We ran r2SCAN meta-GGA on VGe2 on ZnSe(001) and found that its interface energy per unit area is 1.06 J/m^2.

We ran r²SCAN+rVV10 on monoclinic ZrNbSe4 in P2/m and found that its absorptive part ε_2 of the interband dielectric function averaged from 800 to 2500 nm is 9.1.

We ran r2SCAN meta-GGA on Sr2LuRuO6 in P21/c and found that its maximum spin moment within an atomic sphere is 1.58 Bohr magnetons, its average spin splitting within 1 eV below the valence band maximum is 0.016 eV, its avg. spin splitting (CBM to CBM + 1 eV) is 0.007 eV and its energy by which the best altermagnetic configuration is favored over the best non-altermagnetic one is -1.2 meV per magnetic atom. As measured, Sr2LuRuO6 (P21/c) has an ordered moment of 2.1 μB (powder, for Ru, neutron diffraction).

We ran r2SCAN meta-GGA on K2CaTa2O7 in I4/mmm and found that its electron DOS effective mass is 1.1 m₀, its CB effective density of states at 300 K is 3.1e+19 cm⁻³, its CB1–CB2 separation is 0.12 eV, its hole effective mass is 3.7 m₀, its m_h* (DOS) is 7.7 m₀ and its hole effective density of states (Nv) at 300 K is 5.3e+20 cm⁻³.